HSE06 hybrid DFT gives tetragonal Ga2AlNAs2 [No. 119] (at a pressure of 10 GPa) a calculated lowest direct band-gap energy E_dir of 0.897 eV. HSE06 hybrid DFT gives chalcopyrite LiGaSe2 a calculated lowest direct band-gap energy E_dir of 3.155 eV. Experiment gives it a band gap of 3.4 eV (powder, optical band gap). HISS+SOC gives BaBi2O4 [C2/m] a calculated lowest direct band-gap energy E_dir of 4.107 eV. HSE06 hybrid DFT gives SrLa2Se2F4 [I4/mmm] (on the lattice of SrLa2S2F4) a calculated lowest direct band-gap energy E_dir of 2.095 eV. CAM-B3LYP gives tetragonal Sr2ScO3F [No. 129] a calculated lowest direct band-gap energy E_dir of 8.494 eV. r²SCANh gives monoclinic C6H18F2N2Pd [No. 12] a calculated lowest direct band-gap energy E_dir of 3.699 eV. sX-LDA predicts that rhombohedral RbLaS2 [No. 166] has a calculated lowest direct band-gap energy E_dir of 3.140 eV and a reciprocal of the direction-averaged inverse hole effective mass of 0.708 m0. TPSSh predicts that monoclinic RbKLiP [No. 11] has a calculated lowest direct band-gap energy E_dir of 1.682 eV. RS-DDH gives cubic TeF6 [No. 229] (at a pressure of 6 GPa) a calculated lowest direct band-gap energy E_dir of 10.72 eV. DFT-LDA predicts that tetragonal MgB2C2 [No. 140] has a calculated lowest direct band-gap energy E_dir of 1.367 eV. PBEsol+D3 gives trigonal Al2InP3 [No. 156] a calculated lowest direct band-gap energy E_dir of 2.023 eV. M06-HF predicts that orthorhombic Pb4S3Te [No. 38] has a calculated lowest direct band-gap energy E_dir of 5.479 eV. AM05 gives tetragonal Pb4GeS5 [No. 79] (-1.6% (001) biaxial strain) a calculated lowest direct band-gap energy E_dir of 0.633 eV. HSEsol gives tetragonal CaIn2Te4 [No. 97] (-4.5% (001) biaxial strain) a calculated lowest direct band-gap energy E_dir of 1.393 eV. r2SCAN meta-GGA gives Sc2Se3 [C2/c] a calculated lowest direct band-gap energy E_dir of 1.150 eV. In experiments on Sc2Se3 (Fddd), the band gap is 2.13 eV. HSE06 hybrid DFT gives 4H-ZnS [No. 186] (+4.5% shear deformation between [1-100] and [11-20]) a calculated lowest direct band-gap energy E_dir of 3.308 eV. In experiments on unstrained ZnS (4H, P63mc), the band gap is 3.85 eV. GW (G0W0 from LDA) predicts that MgCd2SeTe2 [P3m1] has a calculated lowest direct band-gap energy E_dir of 1.520 eV. r²SCAN0 gives tetragonal Ag2ZnSnS4 [No. 121] (at a pressure of 4.5 GPa) a calculated lowest direct band-gap energy E_dir of 2.417 eV. HSE06 hybrid DFT predicts that monoclinic MgAg2SiSSe3 [No. 8] has a calculated lowest direct band-gap energy E_dir of 1.978 eV and a reciprocal of the direction-averaged inverse hole effective mass of 0.797 m0. HSE06 hybrid DFT gives Pb2GeTe2F2 [P-4m2] (on the lattice of Ba2GeTe2F2) a calculated lowest direct band-gap energy E_dir of 0.963 eV. evGW0@PBEsol gives rhombohedral Cu3AuS2 [No. 155] (uniaxial ε_[0001] = +4.5%, ε_⊥ = 0) a calculated lowest direct band-gap energy E_dir of 1.867 eV. WC predicts that Mg2NaInSe4 [Cm] (on the lattice of Mg2AgInSe4) has a calculated lowest direct band-gap energy E_dir of 1.028 eV. HSE06 hybrid DFT predicts that SrB2PbO6 [R-3] has a calculated lowest direct band-gap energy E_dir of 4.247 eV. HSE06 hybrid DFT gives Sr4MgTe5 [I4/mmm] a calculated lowest direct band-gap energy E_dir of 2.279 eV. evGW@r²SCAN gives tetragonal LiYS2 [No. 123] a calculated lowest direct band-gap energy E_dir of 2.365 eV. HSE12s gives NiTa2S6 [C2/m] (remark: doubtful) a calculated lowest direct band-gap energy E_dir of 0.837 eV. PBEsol0 gives monoclinic K2Zn2STeSe [No. 8] (constrained to the K2Cd2STeSe lattice) a calculated lowest direct band-gap energy E_dir of 2.959 eV. r2SCAN meta-GGA gives Pb2CaB2Se6 [C2/m] a calculated lowest direct band-gap energy E_dir of 1.349 eV. DD-RSH-CAM gives cubic Cs2RbAsF6 [No. 225] (uniaxial ε_[110] = +1.6%, ε_⊥ = 0) a calculated lowest direct band-gap energy E_dir of 8.524 eV. HSE06 hybrid DFT predicts that tetragonal Fr5CuO2Te [No. 123] (-3% (110) biaxial strain) has a calculated lowest direct band-gap energy E_dir of 1.555 eV. HSE06 hybrid DFT predicts that Pb9Sb8S21 [C2/c] (+3.38% shear strain between [100] and [010]) has a calculated lowest direct band-gap energy E_dir of 2.285 eV, an energy difference ΔE with respect to the unstrained lattice of 1.872 meV atom⁻¹ and a shearing stress (τ) of 0.654 GPa. Experimentally, unstrained Pb9Sb8S21 (C2/c) has a band gap of 1.5 eV (powder, diffuse reflectance absorption edge). DFT-LDA gives tetragonal CaAl2S4 [No. 97] a calculated lowest direct band-gap energy E_dir of 3.434 eV. When CaAl2S4 (Fddd) is measured, the band gap is 4.63 eV (single crystal, 300 K, optical energy gap).